DFT results

| crystal | space group | case | functional | remark | result | experiment |
|---|---|---|---|---|---|---|
| tetragonal Ca<sub>2</sub>Pt<sub>3</sub>AuZn<sub>4</sub> intermetallic | P-4m2 | - | r2SCAN | - | K<sub>0</sub> 104 GPa | - |
| AlH3 | R-3c | - | BLYP | - | lattice parameter along the a axis 4.767 angstrom; lattice constant c 11.848 angstrom | a = 4.449, c = 11.804 Å (powder) |
| Rb3AcTh2Te6 | C2/m | - | r2SCAN+rVV10 | - | DOS at E<sub>F</sub> with SOC 0.58 per eV per atom | - |
| orthorhombic lead tin telluride Pb<sub>3</sub>SnTe<sub>4</sub> | Pmn2<sub>1</sub> | - | r2SCAN+rVV10 | - | calculated E<sub>g</sub> of the non-polar reference phase 0.77 eV | - |
| monoclinic WPt<sub>3</sub> intermetallic | C2/m | (100) surface plane | r2SCAN | - | vacuum work function 5.09 eV | - |
| cubic Laves phase TiCo<sub>2</sub> | - | +3% biaxial strain in the (110) plane | HSE12 | - | mean atomic volume 12.0 Å3/atom | unstrained TiCo2 (Fd-3m): volume = 12.55 Å³/atom (diffraction) |
| tetragonal La<sub>6</sub>FeCoIn<sub>2</sub> intermetallic | I4mm | (001) surface plane, La<sub>2</sub>In<sub>2</sub>-terminated, with Fe beneath and, on the other side, La<sub>4</sub>Co-terminated, with Fe beneath | r2SCAN | - | average surface formation energy 0.76 J m⁻²; mean tensile surface stress averaged over in-plane directions 0.8 N/m | - |
| tetragonal YSc<sub>4</sub>Ir<sub>5</sub> intermetallic | P4/mmm | - | PET-OMat-S (machine-learned potential) | - | lowest optical phonon frequency at Γ (imaginary shown as negative) 49.39 1/cm | - |
| SrSnO<sub>3</sub>/LaAl<sub>0.25</sub>Sc<sub>0.75</sub>O<sub>3</sub> heterojunction grown on AgTaO<sub>3</sub>(001) | - | - | a dielectric-dependent hybrid + spin-orbit coupling | - | valence band discontinuity ΔE<sub>v</sub> (positive if higher in SrSnO<sub>3</sub>) -0.855 eV; calculated E<sub>g</sub>(SrSnO<sub>3</sub>) 4.667 eV; calculated E<sub>g</sub>(LaAl<sub>0.25</sub>Sc<sub>0.75</sub>O<sub>3</sub>) 6.292 eV | - |
| crystalline Hf/a-ZrO<sub>2</sub> gate stack | - | - | r2SCAN with HSE06 band edges | a learned potential made the glass; doubtful | barrier height Φ<sub>Bp</sub> 4.272 eV | - |
| triclinic bismuth iridium oxide Bi<sub>3</sub>IrO<sub>7</sub> | P-1 | - | r2SCAN | - | K<sub>0</sub> 88 GPa | - |
| orthorhombic barium zinc zirconium nitride BaZnZr<sub>2</sub>N<sub>4</sub> | Cmcm | holes in the valence band | HSE06 + spin-orbit coupling | - | Seebeck coefficient at 600 K and a carrier concentration of 1e+18 cm⁻³ 696 μV/K; Seebeck coefficient at 600 K and a carrier concentration of 1e+19 cm⁻³ 498 μV/K; Seebeck coefficient at 600 K and a carrier concentration of 1e+20 cm⁻³ 302 μV/K; Seebeck coefficient at 600 K and a carrier concentration of 1e+21 cm⁻³ 126 μV/K | - |
| orthorhombic rubidium hexafluorogermanate | Fdd2 | - | r2SCAN | - | ΔH<sub>f</sub> -2.81 eV per atom | - |
| orthorhombic VWRhPt intermetallic | Pmmm | - | r2SCAN | - | lowest optical phonon frequency at Γ (imaginary shown as negative) 107.8 1/cm | - |
| rhombohedral barium tungsten oxide Ba<sub>3</sub>W<sub>2</sub>O<sub>9</sub> | R-3m | point defect V<sub>Ba</sub>, site 6c at 0 0 0.21, in the growth that favours it most | r2SCAN with HSE06 band edges | By its imaginary polar vibration the perfect crystal would distort at 0 K, and these numbers are for the undistorted form | defect formation energy with E<sub>F</sub> halfway between the VBM and CBM 1.87 eV | - |
| antifluorite disodium sulfide | - | point defect V<sub>Na</sub> | r2SCAN with HSE06 band edges | further charges may be stable | (-/0) defect level above the top of the valence band 1.30 eV; (-/0) defect level below the bottom of the conduction band 2.23 eV | - |
| monoclinic Sr<sub>6</sub>As<sub>2</sub>PI<sub>3</sub> | C2/m | - | r2SCAN+rVV10 | - | electron m* at 2° relative to the a–b plane normal 0.44 m0; electron effective mass perpendicular to that direction 0.42 m0 | - |
| trigonal CsScGeCl<sub>6</sub> | P312 | - | r2SCAN+rVV10 | - | number of electrons in occupied 5p states per Cs atom 6.0; DOS-weighted average of E − E<sub>VBM</sub> over occupied Cs 5p states -6.89 eV; number of electrons in occupied 3d states per Sc atom 1.5; number of electrons in occupied 4s states per Ge atom 2.0; DOS-weighted average of E − E<sub>VBM</sub> over occupied Ge 4s states -5.30 eV; number of electrons in occupied 4p states per Ge atom 1.5 | - |
| orthorhombic manganese iron arsenide MnFeAs<sub>2</sub> | Pmn2<sub>1</sub> | - | r2SCAN | - | ΔH<sub>f</sub> -0.23 eV per atom | - |
| orthorhombic calcium cerium oxide Ca<sub>2</sub>CeO<sub>4</sub> | Pbam | - | r2SCAN | - | r²SCAN energy gap without spin-orbit interaction 2.45 eV | - |
| Lu2Hf3S9 | C2/m | - | HSE06 | - | calculated electronic band gap E<sub>g</sub> with SOC included 2.29 eV | - |
| orthorhombic CoRuRh<sub>4</sub> intermetallic | Pmmm | - | r2SCAN | - | d ln M/d ln V 2.44; bulk modulus B 263 GPa | - |
| Hf3Ni2Cu3 | P-62m | - | r2SCAN | - | calculated electronic band gap E<sub>g</sub> with SOC included 0.00 eV | - |
| orthorhombic cesium manganese titanium selenide Cs<sub>2</sub>MnTiSe<sub>4</sub> | Fddd | - | r2SCAN+rVV10 | - | Se-site V<sub>zz</sub> 4.82 ×10²¹ V/m²; selenium electric field gradient (EFG) asymmetry parameter 0.19 | - |
| tetragonal LiCdPS<sub>4</sub> | I-4 | - | r2SCAN | - | avg. Bader vol. (Li) 3.7 Å3; avg. Bader vol. (Cd) 20.1 Å3; avg. Bader vol. (P) 10.3 Å3; avg. Bader vol. (S) 32.2 Å3 | - |
| a-SiN (atomic ratio Si:N = 42.9:57.1) | - | point defect Sc<sub>Si</sub>, mean over sites | r2SCAN | the same calculation in HSE06 failed its lab check in oxides; a learned potential made the glass | (-/0) defect level above the top of the valence band 0.26 eV | - |
| orthorhombic YScO<sub>3</sub>(100)/tetragonal CuInS<sub>2</sub>(110) stack | - | - | r2SCAN+rVV10 | - | work of separation (WoS) 1.12 J m⁻²; minimum interfacial distance 2.07 angstrom; interface dipole potential -1.21 eV | - |
| rhombohedral Pb<sub>2</sub>Cd<sub>3</sub>STe<sub>4</sub> | R3m | - | r2SCAN | without LO-TO splitting | highest optical phonon frequency at Γ 246 1/cm | - |
| C28H22O2S4 | P21/c | - | r2SCAN+D3(BJ) | - | average electron effective mass 2.88 m0 | - |
| triclinic C<sub>20</sub>H<sub>14</sub>O<sub>2</sub> | P-1 | point defect V<sub>O</sub>, in equilibrium with the phases into which the crystal would decompose | r2SCAN+rVV10 with HSE06 band edges | - | defect formation energy with E<sub>F</sub> halfway between the VBM and CBM 1.97 eV | - |
| triclinic CuMn<sub>2</sub>(AsO<sub>4</sub>)<sub>2</sub> | P-1 | - | r2SCAN+U | - | number of electrons in occupied 3d states per Cu atom 9.2; DOS-weighted average of E − E<sub>VBM</sub> over occupied Cu 3d states -4.21 eV; number of electrons in occupied 3d states per Mn atom 5.1; DOS-weighted average of E − E<sub>VBM</sub> over occupied Mn 3d states -2.24 eV; number of electrons in occupied 4s states per As atom 0.5; DOS-weighted average of E − E<sub>VBM</sub> over occupied As 4s states -9.77 eV | - |
| orthorhombic Sc<sub>2</sub>Co<sub>3</sub>Ga<sub>4</sub> intermetallic | Fmmm | - | r2SCAN | - | Sc-site V<sub>zz</sub> -0.98 ×10²¹ V/m²; scandium electric field gradient (EFG) asymmetry parameter 0.54; Sc NQCC (absolute value) 5.22 MHz; highest pure quadrupole resonance frequency of scandium 1.09 MHz; Ga-site V<sub>zz</sub> -7.23 ×10²¹ V/m²; gallium electric field gradient (EFG) asymmetry parameter 0.77 | - |